First-principles data

Within DFT-r2SCAN, niobium boride (Nb3B2) (P4/mbm) is found to have a hyperbolic bandwidth of 0.00 eV, a CIELAB lightness of 78, a minimum plasma energy over polarizations of 4.25 eV and a negative of the ratio of the real to the imaginary part of the permittivity at 633 nm of 0.00. A (010)-oriented surface of platinum palladium selenide (PtPdSe4) (P21/c) (d_slab = 11.8 Å) was studied in DFT-HSE06, where its calculated VBM–CBM gap equals 0.7 eV. Within Boltzmann equation in r2SCAN, with Fr's mass set to 220, FrUTaO6 (P21) (temperature: 300, mass of: Fr, mass: 220.0) is found to have an off-diagonal share of the phonon thermal conductivity at 300 K from r2SCAN Boltzmann transport with one atomic species assigned a different mass of 43 %, a four-phonon contribution to the total scattering rate of heat-carrying phonons at 300 K with one element's mass modified (BTE, r2SCAN) of 13 %, a phonon MFP at 50% κ_L accumulation at 300 K from the r2SCAN BTE with the atomic mass of one element modified of 4.4 nm, a BTE-calculated LTC along the a axis at 300 K using r2SCAN with one element assigned a different mass of 1.44 W m-1 K-1, a κ_L along b at 300 K (r2SCAN, phonon BTE, modified mass for one element) of 1.47 W m-1 K-1 and a phonon thermal conductivity in the c direction at 300 K from the BTE with r2SCAN force constants and one element assigned a different mass of 1.37 W m-1 K-1. LuZrHgGa2 (Cmmm) was studied in DFT-r2SCAN, where its rigidity modulus equals 54 GPa and its E-modulus equals 138 GPa. monoclinic NaSbS2 (C2/c) (temperature: 300, bands: hse06, carriers: holes, doping: 19) was studied in strained cells' stresses (r2SCAN), where its P-wave modulus (AMSET input) equals 48 GPa. the Li-Hf-Re compound LiHf2Re (Fm-3m) was studied in PBEsol with the coupling to phonons, where its Sommerfeld coefficient equals 10.91 mJ/(mol K²). Within DFT-PBEsol, Ge2Si (I41/amd) (+3% (001) biaxial strain) (remark: doubtful: the gap is so narrow that the bands may be crossed or inverted) is found to have a calculated direct band gap of 0.303 eV. Within DFT-r2SCAN, magnesium manganese nickel arsenide (MgMn2Ni3As3) (Imm2) is found to have a largest site-resolved magnetic moment of 3.74 Bohr magnetons, a magnetic polarization J of 0.65 T, an abs(P(E_F)) of 49 % and an E(lowest non-FM order) − E(FM) of 42 meV per magnetic atom. Within DFT-PBE, titanium tin sulfide (Ti5SnS4) (R-3m) is found to have an atomic volume of 16 Å^3/atom. Within DFT-r2SCAN, lithium nickel iron oxide (Li2NiFeO4) (P2/m) is found to have an atomic volume of 9 Å^3/atom. A (100)-oriented surface of FeB-type TiSi (d_slab = 16.3 Å) was studied in DFT (LDA), where its E_vac − E_F equals 3.2 eV. BrF5 (Cmc21) was studied in r2SCAN+rVV10, where its magnetization M equals 0.0 Bohr magnetons per atom. Within DFT-HSE06, Be2Al2O5 (C2/m) is found to have an atomic volume of 8 Å^3/atom. lanthanum ruthenium phosphide (LaRu2P2) (I4/mmm) was studied in r2SCAN, Reuss's bound at 300 K, where its bulk modulus in the Reuss approximation at T = 300 K from the r2SCAN meta-GGA equals 110 GPa. Experimentally, it has a bulk modulus of 105 GPa (ThCr2Si2-type tetragonal (uncollapsed), single crystal, high-pressure single-crystal x-ray diffraction). Within r2SCAN+rVV10, Ge3(BO3)2 (R-3c) is found to have a crystallographic density D_x of 3.85 g cm⁻³, an energy relative to competing phases of 294 meV per atom and a cohesive energy of 5.47 eV per atom. rubidium magnesium chloride (RbMgCl3) (P63/mmc) was studied in r2SCAN+rVV10, where its magnetization M equals 0.0 Bohr magnetons per atom. Within DFT-PBE, RbCuSc2Te4 (Cmcm) is found to have a heat of formation of -1.0 eV per atom. Within the Bethe-Salpeter equation (on r2SCAN's bands, from G0W0's gap), GeMoN2S (P3m1) (gap: G0W0) is found to have a calculated excitation energy of the lowest bright exciton (using the G0W0 quasiparticle gap) of 2.10 eV. ordered Ga0.5Al0.5N (R3m) (+1.6% equibiaxial strain in (0001), other strain components zero) was studied in DFT-PBEsol, where its avg. NN distance r_NN equals 1.923 Å, its shortest Al–neighbor distance in the first coordination shell equals 1.900 Å and its longest Al bond length in the first coordination shell equals 1.933 Å. lead copper scandium sulfide (PbCuScS3) (Cmcm) was studied in DFT-r2SCAN, where its heat of formation equals -1.2 eV per atom. cubic perovskite CsCaBr3 (Pm-3m) was studied in DFT-r2SCAN, where its static dielectric constant ε_0 equals 10. CaSbIO7 (Imma) was studied in DFT-HSE06, where its calculated lowest direct bandgap equals 3.05 eV. La2NCl3 (Ibam) was studied in DFT-PBE, where its crystallographic density D_x equals 4.39 g cm⁻³, its energy relative to competing phases equals -83 meV per atom and its cohesive energy equals 5.25 eV per atom. Within PBE+D3(BJ), a 2D form of InSbSeTe2 (two monolayers in the same orientation, tellurium above tellurium) is found to have an interlayer binding energy E_b of the two sheets of 0.248 J m⁻². rubidium beryllium hafnium oxide (Rb2BeHfO4) (I-4) was studied in G0W0@r2SCAN (with r2SCAN's spin-orbit coupling added), where its calculated smallest direct gap from G0W0 with spin-orbit coupling equals 6.18 eV and its calculated E_g,dir − E_g (G0W0+SOC) equals 0.00 eV. As2S3 (P-1) (-1.5% uniaxial strain along [100]) was studied in DFT (LDA), where its m_h* (harmonic average over directions) equals 1.241 m_0. Within DFT-r2SCAN, the Ca-Cu-Zn compound CaCu4Zn2 (I4/mmm) is found to have a crystallographic density D_x of 6.90 g cm⁻³, an energy relative to competing phases of 47 meV per atom, a cohesive energy of 3.07 eV per atom and an electronic density of states at the Fermi level N(E_F) of 0.35 per eV per atom. Sc2BaOF6 (Cmmm) was studied in DFT-r2SCAN, where its heat of formation equals -4.2 eV per atom. magnesium gallium niobium oxide (Mg2GaNbO6) (R3) was studied in DFT-r2SCAN, where its stabilisation energy of the polar phase relative to the non-polar reference equals 51.5 meV per atom. Within r2SCAN, for the best-conducting or the mean polarisation, the Li-Co-Al compound Li6Co7Al16 (Fm-3m) (remark: above a zero of ε1 at 1.89 eV that is too damped to count) is found to have an energy ħω_pl of the lowest plasma resonance (highest-conductivity or mean polarisation) of 16.45 eV. the W-Tc-Ir compound WTcIr2 (Pmm2) was studied in DFT-r2SCAN, where its heat of formation equals -0.4 eV per atom. potassium lithium europium telluride (KLi2EuTe4) (I4mm) was studied in r2SCAN+rVV10, where its crystallographic density D_x equals 5.15 g cm⁻³, its energy relative to competing phases equals 2 meV per atom, its cohesive energy equals 3.28 eV per atom and its electronic density of states at the Fermi level N(E_F) equals 0.54 per eV per atom.